Computed values

We ran GGA-PBEsol on GaSnCsF₆ [#1] (-3.6% axial strain along [001] at fixed cross-section) and found that its lowest optical-branch frequency at the BZ center (negative for an imaginary mode) is 43.48 cm^-1.

We ran r²SCAN+rVV10 on amorphous Al₀.₅₅Na₀.₂₇Zr₀.₁₈O₁.₃₂ (remark: a learned potential made the glass) and found that its mass density is 3.268 g/cm^3, its modulus of elasticity in tension is 96.888 GPa, its mean cation coordination number is 4.811, its mean nearest-neighbour bond distance is 2.039 Å and its formation energy per atom (E_form) is -3.099 eV per atom.

We ran r²SCAN+rVV10 on C₁₂H₂₀BPSi [#4] and found that its ΔE_hull is 135 meV atom⁻¹, its cohesive energy (E_coh) is 4.49 eV per atom and its ρ is 1.24 g/cm^3.

We ran r²SCAN+rVV10 on C₂H₈N₄O₃ [#14] and found that its mean atomic volume is 8.2 A^3/atom. Measurements on it find a volume of 8.65 Å³/atom (293 K, diffraction).

When AlAuPdMn [#216] is calculated with r²SCAN, the Drude plasma energy ħΩ_p is 7.45 eV, the root-mean-square Fermi velocity is 9.49 ×10⁵ m/s, the ρ_0λ product is 8.87 ×10⁻¹⁶ Ω m² and the charge-current spin polarization P_j is 35 %.

We ran r²SCAN on TiZn₂O₄ [#139] and found that its heat of formation is -1.99 eV per atom. In the lab, TiZn2O4 (spinel, Fd-3m) shows a formation enthalpy of -1652.1 kJ/mol (298.15 K).

We ran PET-OMat-S (machine-learned potential) on Ta₈Si [#139] (remark: doubtful: the cell is unstable against strain in DFT) and found that its bulk modulus B is 188 GPa.

When HgCu₂SiSe₂S₂ [#42] is calculated with r²SCAN shifted to the HSE06 gap, the calculated energy difference ΔE (absorption onset minus band gap) is 0.05 eV, the energy at which direct absorption first reaches 10 per micrometre is 2.26 eV, the α at 589 nm (direct transitions only) is 8.6 per μm and the limiting efficiency of a 0.5-micrometre-thick solar cell based on the direct absorption spectrum is 31.8 %.

We ran r²SCAN+rVV10 on TlHgBr2F [P21/m] and found that its average atomic basin volume of thallium from Bader analysis is 29.5 Å^3, its average atomic basin volume of mercury from Bader analysis is 20.8 Å^3, its average atomic basin volume of bromine from Bader analysis is 34.7 Å^3 and its average atomic basin volume of fluorine from Bader analysis is 14.3 Å^3.

We ran r²SCAN with HSE06 band edges on a silicon substitutional on nitrogen (Si_N) in Li₈N₂Te [#109] (remark: further charges may be stable) and found that its 0–0 transition energy for hole capture starting from charge state -1 is 2.00 eV, its Franck–Condon relaxation energy on hole trapping by the -1 charge state is 0.54 eV, its average vibrational quantum for hole capture by a center of charge -1 is 66 meV, its HR factor S, lower limit (h⁺ capture, charge state -1) is 8.2 and its emission peak energy for radiative hole capture in charge state -1 is 1.46 eV.

When FeGeB₂O₆ [#2] is calculated with r²SCAN+U, the elastic tensor component C45 is 13.5 GPa, the elastic tensor component C46 is -11.2 GPa and the elastic tensor component C56 is -2.0 GPa.

We ran GGA-PBEsol on B4As3P [P-43m] and found that its ν (Hill average) is 0.149, its Vickers hardness H_V from an empirical formula is 20.43 GPa, its polycrystalline longitudinal sound velocity is 8.318 km/s, its polycrystalline transverse sound velocity is 5.340 km/s and its Debye temperature from elastic constants is 741.1 K.

We ran r²SCAN+rVV10 on ZnNa₂SiSe₄ [#121] and found that its mean specific surface energy of the Wulff polyhedron is 0.41 J m-2, its percentage area of the main crystallographic form in the equilibrium habit is 40 %, its Wulff shape flatness is 1, its elongation of the equilibrium crystal habit is 2.09, its equilibrium morphology sphericity is 0.89 and its 5 nm particle formation energy is -0.860 eV per atom.

When InCaP [#62] is calculated with r²SCAN+rVV10 shifted to the HSE06 gap, the calculated energy difference ΔE (absorption onset minus band gap) is 0.11 eV, the energy at which direct absorption first reaches 10 per micrometre is 1.65 eV, the α at 589 nm (direct transitions only) is 38 per μm and the limiting efficiency of a 0.5-micrometre-thick solar cell based on the direct absorption spectrum is 10.6 %.

When HgRb₆S₄ [#186] is calculated with r²SCAN+rVV10, the √⟨u_c²⟩ of Rb at 298 K is 0.172 Å, the Rb RMS displacement ⊥ c at 298 K is 0.157 Å, the √⟨u_c²⟩ of Hg at 298 K is 0.150 Å, the Hg RMS displacement ⊥ c at 298 K is 0.131 Å, the √⟨u_c²⟩ of S at 298 K is 0.150 Å and the S RMS displacement ⊥ c at 298 K is 0.138 Å.

When Ag₂SrS₂ [#164] is calculated with GGA-PBEsol (remark: without LO-TO splitting), the highest optical phonon frequency at Γ is 260 cm^-1.